When unstrained CdSe (P63mc) is measured, the bulk modulus is 54 GPa (polycrystal, 298 K). zinc-blende cadmium(II) selenide (-2.4% strain applied along the [001] axis) was studied in PBEsol, where its bulk elastic modulus equals 53 GPa.
Within r2SCAN+rVV10, TlC4F (P1, triclinic) is found to have a formation energy of -0.58 eV atom⁻¹.
LiTi2S4 (C2/m) was studied in PBEsol with the coupling to phonons, where its γ equals 8.96 mJ/(mol K²).
Within HSE06 under pressure (with r2SCAN+rVV10's cells and pressures), RbKTe (P63/mmc) is found to have a dE_g/d ln V of the lowest direct gap (HSE06) of -2.73 eV.
K3Ni6Ge2P4 (Cm, monoclinic) was studied in PBEsol, fully quasi-harmonic, where its fully quasi-harmonic average linear thermal expansivity at 300 K using the PBEsol functional equals 18.8 ×10⁻⁶ K⁻¹.
YScMn2O6 (P-3m1) was studied in PBE (remark: not the ground state), where its formation energy equals -2.62 eV atom⁻¹.
Within r2SCAN+rVV10, Fe5Nb2O12 (R3, rhombohedral) (remark: the magnetic order is undecided) is found to have a net spin moment of 0.00 μB/atom.
LuTaO4 (lutetium orthotantalate) (P-4m2, tetragonal) was studied in PBE0@PBE, where its calculated direct gap Eg,dir equals 5.638 eV.
Within PBE, neutral v_Ge (site 5 of 7) in Ge7Si3 (R3m, rhombohedral) (40-atom supercell, Ge-rich conditions) (remark: doubtful) is found to have a formation enthalpy of 2.16 eV.
Within GFN1-xTB (tight binding), BN (boron nitride) (P-6m2, hexagonal) (under biaxial strain of -3% in the (0001) plane) is found to have an energy difference ΔE with respect to the unstrained lattice of 61.32 meV/atom and a ⟨σ∥⟩ (tension positive) of -38.02 GPa.
Cs2GeF6 (caesium hexafluorogermanate) (Fm-3m, cubic) was studied in r2SCAN, where its net spin moment equals 0.00 μB/atom.
Within PBE, La2Y2N3F3 (Pm, monoclinic) is found to have a shortest F–X distance (X in the first shell) of 2.290 Å and a first-shell F bond distance (max.) of 3.156 Å.
Within r2SCAN+rVV10, K2Na3AuO4 (C2/m, monoclinic) is found to have a ρ of 4.17 g/cm^3, an energy above the convex hull of competing phases of 7 meV/atom and an E_coh per atom of 3.30 eV atom⁻¹.
Neutral v_Se in MoSeTe (P-6m2, hexagonal) (supercell of 24 atoms) was studied in LDA, where its calculated electronic gap between occupied and empty levels equals 0.000 eV.
Within r2SCANh, MoSb2O6 (P-1) is found to have a calculated minimum direct energy gap of 2.45 eV, a calculated band gap with SOC of 2.46 eV and a ρ of 5.63 g/cm^3.
Within G0W0@HSE06, FeCrF6 (R-3) (start: HSE06) is found to have a QP energy gap Eg from HSE06-based G0W0 of 6.01 eV, a smallest same-spin direct gap from G0W0 on top of HSE06 of 6.01 eV, an exchange splitting of the conduction band minimum from G0W0 on top of HSE06 of 2.38 eV and a valence band edge spin splitting (HSE06+G0W0) of 1.68 eV.
K2FeO3 (Cmcm, orthorhombic) was studied in HSE06, where its Heyd–Scuseria–Ernzerhof (HSE06) energy gap Eg equals 1.84 eV.
Th2MoC2 (I4/mmm) was studied in r2SCAN, where its formation energy equals -0.22 eV atom⁻¹.
Sr2ZnN2 (I4/mmm, tetragonal) was studied in TPSS (remark: doubtful), where its hole conductivity effective mass (directional harmonic mean) equals 0.799 mₑ.
Within r2SCAN+U, BaFe2O4 (barium monoferrite) (Ama2, orthorhombic) is found to have a net spin moment of 0.00 μB/atom.
Within PBE, NaBaPt (P63/mmc, hexagonal) is found to have a net spin moment of 0.00 μB/atom.
Experimentally, SnSSe (alloy, P-3m1) has a band gap of 1.59 eV (nanostructure, diffuse reflectance). Within HSEsol, SnSSe (P63mc) is found to have a calculated band gap of 0.00 eV.
Measurements on PbTiO3 (P4mm) find a static permittivity of 200 (perovskite, approximate value). Within PBEsol, tetragonal PbTiO3 (P4mm) is found to have a static relative permittivity of 77.9.
VWCN (P3m1, trigonal) was studied in PBEsol, where its V/N equals 9.4 Å³ per atom.